Computed values

La3CdAlS7 in P63 was studied in r²SCAN, where its B/G ratio equals 2.06, its longitudinal sound velocity equals 4.54 km/s, its transverse elastic wave velocity vt equals 2.47 km/s, its Debye-averaged speed of sound equals 2.75 km/s, its Debye temperature θD equals 286 K and its minimum phonon thermal conductivity equals 0.64 W/(m·K). BaLaPd2In4 in Amm2 was studied in r²SCAN (remark: metallic, and in good metals electrons carry most of the heat), where its B/G ratio equals 2.80, its longitudinal sound velocity equals 3.21 km/s, its transverse elastic wave velocity vt equals 1.58 km/s, its Debye-averaged speed of sound equals 1.78 km/s, its Debye temperature θD equals 180 K and its minimum phonon thermal conductivity equals 0.41 W/(m·K). Pd2ZrO6 in P-31m was studied in r²SCAN, where its B/G ratio equals 2.33, its longitudinal sound velocity equals 7.22 km/s, its transverse elastic wave velocity vt equals 3.77 km/s, its Debye-averaged speed of sound equals 4.22 km/s, its Debye temperature θD equals 560 K and its minimum phonon thermal conductivity equals 1.6 W/(m·K). ScAu6Zn6 in Immm was studied in r²SCAN (remark: metallic, and in good metals electrons carry most of the heat), where its B/G ratio equals 3.96, its longitudinal sound velocity equals 3.43 km/s, its transverse elastic wave velocity vt equals 1.49 km/s, its Debye-averaged speed of sound equals 1.68 km/s, its Debye temperature θD equals 198 K and its minimum phonon thermal conductivity equals 0.56 W/(m·K). Within r²SCAN, half-Heusler ScNiBi is found to have a B/G ratio of 1.63, a longitudinal sound velocity of 4.57 km/s, a transverse elastic wave velocity vt of 2.65 km/s, a Debye-averaged speed of sound of 2.95 km/s, a Debye temperature θD of 323 K and a minimum phonon thermal conductivity of 0.75 W/(m·K). Within r²SCAN, Ca5In4Sn in P4/mmm (remark: metallic, and in good metals electrons carry most of the heat) is found to have a B/G ratio of 1.79, a longitudinal sound velocity of 3.83 km/s, a transverse elastic wave velocity vt of 2.17 km/s, a Debye-averaged speed of sound of 2.41 km/s, a Debye temperature θD of 236 K and a minimum phonon thermal conductivity of 0.49 W/(m·K). Zn2InGaO5 in Cm was studied in r²SCAN, where its B/G ratio equals 2.86, its longitudinal sound velocity equals 6.17 km/s, its transverse elastic wave velocity vt equals 3.01 km/s, its Debye-averaged speed of sound equals 3.38 km/s, its Debye temperature θD equals 443 K and its minimum phonon thermal conductivity equals 1.3 W/(m·K). Co2O3F in Cmce was studied in r2SCAN+U, where its B/G ratio equals 2.09, its longitudinal sound velocity equals 7.76 km/s, its transverse elastic wave velocity vt equals 4.19 km/s, its Debye-averaged speed of sound equals 4.68 km/s, its Debye temperature θD equals 652 K and its minimum phonon thermal conductivity equals 2.0 W/(m·K). Within r2SCAN+rVV10, Cs6K3GaSb4 in P6_3/mmc is found to have a B/G ratio of 1.75, a longitudinal sound velocity of 2.60 km/s, a transverse elastic wave velocity vt of 1.48 km/s, a Debye-averaged speed of sound of 1.65 km/s, a Debye temperature θD of 141 K and a minimum phonon thermal conductivity of 0.25 W/(m·K). Within r²SCAN, Sc4TiRu5 in P4/mmm (remark: metallic, and in good metals electrons carry most of the heat) is found to have a B/G ratio of 2.41, a longitudinal sound velocity of 5.78 km/s, a transverse elastic wave velocity vt of 2.99 km/s, a Debye-averaged speed of sound of 3.35 km/s, a Debye temperature θD of 397 K and a minimum phonon thermal conductivity of 1.0 W/(m·K). Zn2FeRh3O8 in R-3m was studied in r2SCAN+U, where its B/G ratio equals 3.27, its longitudinal sound velocity equals 6.39 km/s, its transverse elastic wave velocity vt equals 2.98 km/s, its Debye-averaged speed of sound equals 3.35 km/s, its Debye temperature θD equals 450 K and its minimum phonon thermal conductivity equals 1.4 W/(m·K). Within r²SCAN, Ag2CdSiTeS3 in Cm is found to have a B/G ratio of 3.22, a longitudinal sound velocity of 3.85 km/s, a transverse elastic wave velocity vt of 1.81 km/s, a Debye-averaged speed of sound of 2.03 km/s, a Debye temperature θD of 209 K and a minimum phonon thermal conductivity of 0.50 W/(m·K). Ni2IrGe in P4/mmm was studied in r²SCAN (remark: metallic, and in good metals electrons carry most of the heat), where its B/G ratio equals 2.18, its longitudinal sound velocity equals 5.44 km/s, its transverse elastic wave velocity vt equals 2.90 km/s, its Debye-averaged speed of sound equals 3.24 km/s, its Debye temperature θD equals 418 K and its minimum phonon thermal conductivity equals 1.2 W/(m·K). LaAgOSe in P4/nmm was studied in r²SCAN, where its B/G ratio equals 2.04, its longitudinal sound velocity equals 4.16 km/s, its transverse elastic wave velocity vt equals 2.26 km/s, its Debye-averaged speed of sound equals 2.53 km/s, its Debye temperature θD equals 277 K and its minimum phonon thermal conductivity equals 0.65 W/(m·K). Mn3AlB4 in Pmmm was studied in r²SCAN (remark: metallic, and in good metals electrons carry most of the heat), where its B/G ratio equals 1.06, its longitudinal sound velocity equals 7.91 km/s, its transverse elastic wave velocity vt equals 5.10 km/s, its Debye-averaged speed of sound equals 5.60 km/s, its Debye temperature θD equals 804 K and its minimum phonon thermal conductivity equals 2.3 W/(m·K). ZrTi2Ni3PdAs4 in Pm was studied in r²SCAN (remark: metallic, and in good metals electrons carry most of the heat), where its B/G ratio equals 2.24, its longitudinal sound velocity equals 5.58 km/s, its transverse elastic wave velocity vt equals 2.95 km/s, its Debye-averaged speed of sound equals 3.30 km/s, its Debye temperature θD equals 393 K and its minimum phonon thermal conductivity equals 1.0 W/(m·K). CuAuSb in P4/nmm was studied in r²SCAN (remark: metallic, and in good metals electrons carry most of the heat), where its B/G ratio equals 4.37, its longitudinal sound velocity equals 3.44 km/s, its transverse elastic wave velocity vt equals 1.44 km/s, its Debye-averaged speed of sound equals 1.63 km/s, its Debye temperature θD equals 183 K and its minimum phonon thermal conductivity equals 0.50 W/(m·K). La2AgMnSe5 in Cmcm was studied in r²SCAN (remark: metallic, and in good metals electrons carry most of the heat), where its B/G ratio equals 2.81, its longitudinal sound velocity equals 3.93 km/s, its transverse elastic wave velocity vt equals 1.93 km/s, its Debye-averaged speed of sound equals 2.16 km/s, its Debye temperature θD equals 223 K and its minimum phonon thermal conductivity equals 0.52 W/(m·K). Within r²SCAN, TiCoP in P2_1/m (remark: metallic, and in good metals electrons carry most of the heat) is found to have a B/G ratio of 1.66, a longitudinal sound velocity of 7.98 km/s, a transverse elastic wave velocity vt of 4.61 km/s, a Debye-averaged speed of sound of 5.12 km/s, a Debye temperature θD of 666 K and a minimum phonon thermal conductivity of 1.8 W/(m·K). In experiments on BaMn2Bi2 (I4/mmm), the Debye temperature is 165 K (ThCr2Si2-type tetragonal, single crystal, calorimetric, relaxation calorimetry). BaMn2Bi2 in I4/mmm was studied in r2SCAN+rVV10, where its B/G ratio equals 2.05, its longitudinal sound velocity equals 2.95 km/s, its transverse elastic wave velocity vt equals 1.60 km/s, its Debye-averaged speed of sound equals 1.79 km/s, its Debye temperature θD equals 172 K and its minimum phonon thermal conductivity equals 0.36 W/(m·K). Within r²SCAN, MgPd4Sn3 in I4/mmm (remark: metallic, and in good metals electrons carry most of the heat) is found to have a B/G ratio of 4.78, a longitudinal sound velocity of 3.99 km/s, a transverse elastic wave velocity vt of 1.62 km/s, a Debye-averaged speed of sound of 1.83 km/s, a Debye temperature θD of 209 K and a minimum phonon thermal conductivity of 0.59 W/(m·K). Ba2CaF6 in Immm was studied in r²SCAN, where its B/G ratio equals 2.71, its longitudinal sound velocity equals 4.73 km/s, its transverse elastic wave velocity vt equals 2.35 km/s, its Debye-averaged speed of sound equals 2.64 km/s, its Debye temperature θD equals 302 K and its minimum phonon thermal conductivity equals 0.78 W/(m·K). Within r²SCAN, Sc2Mn3Co in Cmcm (remark: metallic, and in good metals electrons carry most of the heat) is found to have a B/G ratio of 1.45, a longitudinal sound velocity of 5.43 km/s, a transverse elastic wave velocity vt of 3.26 km/s, a Debye-averaged speed of sound of 3.60 km/s, a Debye temperature θD of 429 K and a minimum phonon thermal conductivity of 1.1 W/(m·K). Within r²SCAN, NaY(CO3)F2 in Pnma is found to have a B/G ratio of 2.54, a longitudinal sound velocity of 5.79 km/s, a transverse elastic wave velocity vt of 2.94 km/s, a Debye-averaged speed of sound of 3.30 km/s, a Debye temperature θD of 422 K and a minimum phonon thermal conductivity of 1.2 W/(m·K). LaPtGaSi in Cmcm was studied in r²SCAN (remark: metallic, and in good metals electrons carry most of the heat), where its B/G ratio equals 1.94, its longitudinal sound velocity equals 4.60 km/s, its transverse elastic wave velocity vt equals 2.55 km/s, its Debye-averaged speed of sound equals 2.84 km/s, its Debye temperature θD equals 308 K and its minimum phonon thermal conductivity equals 0.72 W/(m·K). Ti6IrSe2 in P-62m was studied in r²SCAN (remark: metallic, and in good metals electrons carry most of the heat), where its B/G ratio equals 2.05, its longitudinal sound velocity equals 5.80 km/s, its transverse elastic wave velocity vt equals 3.15 km/s, its Debye-averaged speed of sound equals 3.52 km/s, its Debye temperature θD equals 414 K and its minimum phonon thermal conductivity equals 1.1 W/(m·K). Within r²SCAN, Co2HfGa in Fm-3m (remark: metallic, and in good metals electrons carry most of the heat) is found to have a B/G ratio of 1.73, a longitudinal sound velocity of 5.11 km/s, a transverse elastic wave velocity vt of 2.92 km/s, a Debye-averaged speed of sound of 3.25 km/s, a Debye temperature θD of 405 K and a minimum phonon thermal conductivity of 1.1 W/(m·K). BaIn2Ga2 in I4/mmm was studied in r²SCAN (remark: metallic, and in good metals electrons carry most of the heat), where its B/G ratio equals 2.38, its longitudinal sound velocity equals 3.31 km/s, its transverse elastic wave velocity vt equals 1.72 km/s, its Debye-averaged speed of sound equals 1.92 km/s, its Debye temperature θD equals 192 K and its minimum phonon thermal conductivity equals 0.42 W/(m·K). Sr2NiPdGa4 in Amm2 was studied in r²SCAN (remark: metallic, and in good metals electrons carry most of the heat), where its B/G ratio equals 1.99, its longitudinal sound velocity equals 4.07 km/s, its transverse elastic wave velocity vt equals 2.23 km/s, its Debye-averaged speed of sound equals 2.49 km/s, its Debye temperature θD equals 269 K and its minimum phonon thermal conductivity equals 0.62 W/(m·K). Ca6IrAu in P-31c was studied in r²SCAN (remark: metallic, and in good metals electrons carry most of the heat), where its B/G ratio equals 2.12, its longitudinal sound velocity equals 3.26 km/s, its transverse elastic wave velocity vt equals 1.76 km/s, its Debye-averaged speed of sound equals 1.96 km/s, its Debye temperature θD equals 178 K and its minimum phonon thermal conductivity equals 0.35 W/(m·K). La2PdAl6Si4 in R-3m was studied in r²SCAN (remark: metallic, and in good metals electrons carry most of the heat), where its B/G ratio equals 1.82, its longitudinal sound velocity equals 6.03 km/s, its transverse elastic wave velocity vt equals 3.40 km/s, its Debye-averaged speed of sound equals 3.78 km/s, its Debye temperature θD equals 410 K and its minimum phonon thermal conductivity equals 0.95 W/(m·K). Nb6RuPt in Pm-3 was studied in r²SCAN (remark: metallic, and in good metals electrons carry most of the heat), where its B/G ratio equals 2.21, its longitudinal sound velocity equals 5.84 km/s, its transverse elastic wave velocity vt equals 3.10 km/s, its Debye-averaged speed of sound equals 3.47 km/s, its Debye temperature θD equals 400 K and its minimum phonon thermal conductivity equals 1.0 W/(m·K).